Simulation summary

1. C10H15N3OS (#2): r2SCAN+rVV10 shifted to the HSE06 gap refractive index at 589 nm for light polarized at 55° to a 1.56, principal refractive index at 589 nm (39° from b) 1.84, refractive index at 589 nm for light polarized at 35° to a 1.90
2. NiAgRbF6 (#149): r2SCAN+U shifted to the HSE06 gap calculated onset–gap separation (E_onset − E_gap) 0.43 eV, photon energy at which the direct absorption coefficient reaches 10 μm⁻¹ 2.53 eV, direct contribution to the absorption coefficient at 589 nm 0.00 per μm, η_max of an ideal 0.5 μm thick solar cell (direct transitions only) 8.9 %
3. CaSbS2Br (Pnma): a hybrid's calculation of manganese's light (HSE06 ΔSCF on r2SCAN+U's structure, scaled to measurement) Mn²⁺ emission energy 1.684 eV
4. MnCu4Si2S7 (#5), temperature: 600 K: r²SCAN median heat-carrier MFP 70 nm, κ-weighted median phonon speed 3.0 km/s, τ_median of heat-conducting phonons 19 ps
5. V3SrO8 (#12): r2SCAN+U valence-band effective DOS at 300 K 5.8e+20 cm^-3, energy separation to the next valence band of the same spin 1.02 eV, energy spacing ΔE between the α- and β-spin valence-band tops 1.09 eV
6. Ag2Sr2AsP (#187): r2SCAN shifted to the HSE06 gap calculated onset–gap separation (E_onset − E_gap) 0.03 eV, photon energy at which the direct absorption coefficient reaches 10 μm⁻¹ 2.00 eV, direct contribution to the absorption coefficient at 589 nm 13 per μm, η_max of an ideal 0.5 μm thick solar cell (direct transitions only) 18.1 %
7. Ga4Pt3IrCa2 (#115): r²SCAN volume-specific absorption cross-section σ_abs/V of a small sphere in H₂O (400–700 nm) 22 μm²/μm³, volume-specific absorption cross-section σ_abs/V of a small sphere in H₂O (700–1350 nm) 5.1 μm²/μm³
8. Zn2(AsO4)(OH) (P-1): r²SCAN compression modulus 68 GPa
9. Ba3OSeS (P21/m): HSE06 calculated direct gap Eg^dir 2.65 eV, bandgap calculated with spin–orbit coupling (SOC) 2.59 eV
10. RuTa2Sc(100) surface (#71), 9.5 Å thick: HSE06 (remark: doubtful: it includes the strain energy of another functional's geometry) γ_surf 2.66 J/m^2
11. wurtzite BeSe (#186), substitutional F impurity at the Se site, Δμ at the growth limit of lowest defect ΔHf: r2SCAN with HSE06 band edges formation energy at the VBM for charge state +1 0.44 eV, formation energy at the VBM for charge state 0 3.18 eV, formation energy at the VBM for charge state -1 6.00 eV
12. Zr4CN (Cmmm): r²SCAN (remark: without LO-TO splitting) maximum zone-center phonon frequency (no LO-TO splitting) 589 cm⁻¹
13. NpU2Ba3O9 (#12): r2SCAN+U shifted to the HSE06 gap refractive index at 589 nm for light polarized at 44° to a 2.13, n(589 nm) at 43° from c 2.22, real part of the refractive index for E ∥ b at 589 nm 2.23
14. GaBF4 (#62): r²SCAN (remark: without LO-TO splitting) maximum zone-center phonon frequency (no LO-TO splitting) 1147 cm⁻¹
15. ScYO2Te (#11): r2SCAN shifted to the HSE06 gap calculated onset–gap separation (E_onset − E_gap) 1.07 eV, photon energy at which the direct absorption coefficient reaches 10 μm⁻¹ 3.70 eV, direct contribution to the absorption coefficient at 589 nm 0.00 per μm, η_max of an ideal 0.5 μm thick solar cell (direct transitions only) 2.2 %
16. InCd3 (#221): r²SCAN color coordinate L* 96, CIELAB red-green coordinate a* 1, b* value 0.00, C*ab 1